Calculated properties

compound & symmetry & case & measured & theory & remark & calculated electronic band gap [eV] \\
\hline
ordered CuIn$_{0.5}$Ga$_{0.5}$ & P4/mmm, #123 & - & - & HSE & - & 0.0 \\
wurtzite aluminum nitride & - & +1.5% [1$\bar{1}$00]/[11$\bar{2}$0] shear strain & unstrained AlN (wurtzite, P63mc): band gap = 6.2 eV (300 K, direct) & r2SCANh & - & 5.6 \\
SrPb$_4$Se$_5$ & Immm, #71 & - & - & HSE & - & 1.4 \\
CuSiAsO & R3m, #160 & - & - & MN12-SX & - & 1.6 \\
TaW$_2$N$_3$ & P4/mmm, #123 & - & - & r²SCAN & - & 0.0 \\
K$_6$MgS$_4$ & P6$_3$mc, #186 & - & - & HSE & - & 3.4 \\
Ga$_2$Si$_2$P$_3$Br$_3$ & - & two-dimensional (2D) nanosheet & - & N12-SX & - & 3.0 \\
Ca$_5$Si$_2$N$_6$ & C2/c, #15 & - & - & GW (G₀W₀@r2SCAN) & - & 3.8 \\
SrAg2GeS4 & I222 & - & SrAg2GeS4 (tetragonal): band gap = 1.73 eV & HSE & - & 1.4 \\
RaCaGe & P4/nmm, #129 & - & - & HSE & - & 0.5 \\
Ba$_7$EuZr$_2$Ti$_6$O$_{24}$ & R3m, #160 & - & - & HSE & - & 1.4 \\
kieserite (MgSO$_4$·H$_2$O) & - & - & - & HSE & - & 7.7 \\
Ni$_3$Pb$_2$S$_2$ & R$\bar{3}$m, #166 & - & - & r²SCAN & - & 0.0 \\
CaAuAs & Cmcm, #63 & - & - & GGA-PBEsol & - & 0.0 \\
TaTi2Se6 & C2/m & -2.4% biaxial strain in the (001) plane & - & HSE06+D3(BJ) & - & 0.0 \\
Nb$_5$Te$_8$ & P312, #149 & - & - & HSE & - & 0.0 \\
CaPS3 & R-3 & - & - & B1WC & - & 3.9 \\
potassium peroxide (110) surface & Cmce, #64 & 9.6-Å-thick slab & - & HISS & - & 3.1 \\
Ti$_4$Mo$_2$Al$_3$C$_3$ & C2/c, #15 & - & - & r²SCAN & - & 0.0 \\
(NH$_4$)$_6$Sb$_4$(SO$_4$)$_3$F$_{12}$ & P3, #143 & - & - & B3LYP & it relaxed far from the starting structure & 6.0 \\
RbGdS2 & R-3m & - & RbGdS2 (R-3m): band gap = 3.86 eV (doped, band edge in photoluminescence excitation) & HSE & - & 3.2 \\
rubidium thallium uranium sulfide Rb3Tl2US6 & C2/m & - & - & HSE & - & 0.0 \\
Nd$_2$GeO$_5$ & P2$_1$/c, #14 & - & - & HSE & 4f levels left out & 5.7 \\
C$_{18}$H$_{16}$O$_4$ & P$\bar{1}$, #2 & - & - & HSE & - & 3.3 \\